Calculated properties

orthorhombic ordered Cd0.25Hg0.25Zn0.5Te [Pmm2] (Pm order with 62% unlike pairs) was studied in CAM-B3LYP, where its calculated bandgap equals 3.65 eV.

monoclinic GaInTe3 [C2] was studied in HSE06, where its calculated bandgap equals 1.05 eV.

Within r²SCAN, a (11-20)-oriented rhombohedral ordered Cd0.75Hg0.25S0.5Se0.5 surface [R3m] (10.5 Å film) is found to have a calculated bandgap of 1.42 eV.

monoclinic Al4AgCo2Ir [C2/m] (C2/m order) was studied in HSE06, where its calculated bandgap equals 0.00 eV.

Within HSE06, cubic AlCa3O [Pm-3m] (+1% uniaxial strain along [110], other dimensions held) is found to have a calculated bandgap of 0.00 eV.

Within r²SCAN, orthorhombic Ga2Ti [Cmmm] is found to have a calculated bandgap of 0.00 eV.

hexagonal Al3Zr5N [P63/mcm] was studied in LDA, where its calculated bandgap equals 0.00 eV.

In experiments on LaCo2B2 (I4/mmm) at ambient pressure, the band gap is 0 eV (metallic, no gap). Within HSE06, LaCo2B2 [I4/mmm] (at 3 GPa) is found to have a calculated bandgap of 0.00 eV.

PbInAsSe [R3m] was studied in DD-RSH-CAM, where its calculated bandgap equals 0.84 eV.

TbDy(PO4)2 [I-4m2] was studied in HSE06 (remark: 4f levels left out), where its calculated bandgap equals 7.93 eV.

Within PBEsol+D3(BJ), trigonal Zn2CdSnO4 [P3m1] is found to have a calculated bandgap of 0.00 eV.

trigonal InCuPt2Hf3Ge2 [P3m1] was studied in HSE06, where its calculated bandgap equals 0.88 eV.

Within HSE06, Mg3NF3 [Pm-3m] is found to have a calculated bandgap of 5.36 eV.

Within r²SCAN+rVV10, monoclinic PdAgCl6 [C2/c] is found to have a calculated bandgap of 0.32 eV.

Within B3LYP, MgZnSeS [P1] (-1.2% biaxial strain in the (001) plane) is found to have a calculated bandgap of 3.27 eV.

orthorhombic Al6CuMn5 [Cmmm] was studied in r²SCAN, where its calculated bandgap equals 0.00 eV.

PdGaF6 [C2/m] was studied in LDA, where its calculated bandgap equals 0.00 eV.

In experiments on unstrained ZnSe (wurtzite, P63mc), the band gap is 2.8 eV. Within GW (G0W0@HSE06), wurtzite ZnSe [P63mc] (-1% biaxial strain in the (11-20) plane) is found to have a calculated bandgap of 3.01 eV.

tetragonal Al2CdTe4 [P-42m] (on the lattice of ZnAl2Te4) was studied in B3LYP, where its calculated bandgap equals 2.62 eV.

Be2Ge2P3Sb [C2] (on the lattice of Be2Ge2P3As) was studied in WC, where its calculated bandgap equals 0.30 eV.

tetragonal Ga4CuIr [I41/amd] was studied in r²SCAN, where its calculated bandgap equals 0.00 eV.

Within HSE06, KNpF6 [P-31c] is found to have a calculated bandgap of 3.57 eV.

Within HSE06, tetragonal AuPt2Zr2YSb4 [I-42d] is found to have a calculated bandgap of 0.73 eV.

orthorhombic Nb2VZr [Imm2] was studied in r²SCAN, where its calculated bandgap equals 0.00 eV.